Calculated properties

C14H16MnN2O6 (P21/c); r²SCAN+rVV10; calculated direct band gap: 1.82 eV
MnW2Se2S4 (Pc); HSE06; calculated direct band gap: 0.68 eV; calculated band gap including spin-orbit coupling: 0.42 eV
In2SbAs (I-42d); GW (G0W0@HSE06); calculated direct band gap: 0.33 eV; QP weight at the VBM: 0.75; quasi-particle pole strength at the conduction band bottom: 0.76; vs expt.: InAs0.50Sb0.50 (alloy, zinc blende, F-43m): band gap = 0.11 eV (film, 5 K, magneto-infrared transmission)
CaAl12Si4O27 (P-3); HSE06; calculated direct band gap: 7.63 eV; calculated band gap including spin-orbit coupling: 7.51 eV
Li2SiF6 (P42/mnm); HSE06; calculated direct band gap: 10.82 eV; calculated band gap including spin-orbit coupling: 10.82 eV
Ag4CdGe2S7 (Cc); HSE06; calculated direct band gap: 1.92 eV; calculated band gap including spin-orbit coupling: 1.84 eV
SrLaGaO4 (I4mm); HSE06; calculated direct band gap: 5.03 eV; calculated band gap including spin-orbit coupling: 4.75 eV
CaAgF4 (I4/mcm); HSE06; calculated direct band gap: 3.22 eV
C12H24HgI2O6 (C2/m); HSE06; calculated direct band gap: 4.23 eV; calculated band gap including spin-orbit coupling: 3.96 eV; calculated spin-orbit-corrected direct band-gap energy: 4.02 eV
TbTmO2(OH)2 (Pm); HSE06 (remark: 4f levels left out); calculated direct band gap: 5.73 eV
C17H12FNO (P-1); HSE06; calculated direct band gap: 3.52 eV; calculated band gap including spin-orbit coupling: 3.51 eV
Na2CaRuCl8 (P2/m); HSE06; calculated direct band gap: 2.03 eV
LaNdO3 (R3c); HSE06 (remark: 4f levels left out); calculated direct band gap: 5.58 eV; calculated band gap including spin-orbit coupling: 5.19 eV
LiP5 (Pna21); HSE06; calculated direct band gap: 1.98 eV; calculated band gap including spin-orbit coupling: 1.97 eV
Ba4AgF10 (R-3m); HSE06; calculated direct band gap: 1.98 eV
Co2OF3 (Imma); HSE06; calculated direct band gap: 2.49 eV
YCuSeS (P3m1); HSE06; calculated direct band gap: 2.78 eV; calculated band gap including spin-orbit coupling: 2.16 eV
Ca2Tc3O8 (C2/m); HSE06; calculated direct band gap: 3.17 eV; crystallographic density Dx: 4.95 g cm⁻³; decomposition energy (negative if stable): 13 meV per atom
TlBaCaY(C2O4)4·8H2O (I-4); HSE06; calculated direct band gap: 4.59 eV; calculated band gap including spin-orbit coupling: 4.56 eV
LaYCr2O8 (I-4m2); HSE06; calculated direct band gap: 2.20 eV
HgAl2S4 (I-4); HSE06; calculated direct band gap: 3.27 eV
Ag2Te2S5 (Ima2); HSE06; calculated direct band gap: 1.21 eV; calculated band gap including spin-orbit coupling: 1.01 eV; calculated spin-orbit-corrected direct band-gap energy: 1.18 eV
KNa2GdI6 (C2); HSE06; calculated direct band gap: 4.27 eV; calculated band gap including spin-orbit coupling: 3.65 eV
La3Cu3As4 (I-43d); HSE06; calculated direct band gap: 0.91 eV; calculated band gap including spin-orbit coupling: 0.86 eV
C6H14AgClN2O4 (P21/m); r²SCAN+rVV10; calculated direct band gap: 4.89 eV
Ni(VO)2(PO4)2·4H2O (I4/m); HSE06; calculated direct band gap: 4.04 eV
Bi2Al4O9 (Pbam); HSE06; calculated direct band gap: 4.19 eV; calculated band gap including spin-orbit coupling: 4.02 eV; crystallographic density Dx: 6.21 g cm⁻³; decomposition energy (negative if stable): -27 meV per atom; vs expt.: density = 6220 kg/m³, or 6.22 g/cm³
Ba2PrPaO6 (P21/c); HSE06 (remark: 4f levels left out); calculated direct band gap: 5.51 eV; calculated band gap including spin-orbit coupling: 4.95 eV; calculated spin-orbit-corrected direct band-gap energy: 5.09 eV
Zn2SeS (R3m); HSE06; calculated direct band gap: 2.62 eV; calculated band gap including spin-orbit coupling: 2.49 eV; calculated spin-orbit-corrected direct band-gap energy: 2.49 eV
AgInS2 (P3m1); HSE06; calculated direct band gap: 1.97 eV; vs expt.: AgInS2 (chalcopyrite, I-42d): band gap = 1.9 eV (direct, at unspecified low temperature, electroreflectance)
Y2AlF9 (P-3m1); r²SCAN; calculated direct band gap: 8.11 eV
Ce2SiO4Te (Pbcm); HSE06; calculated direct band gap: 2.92 eV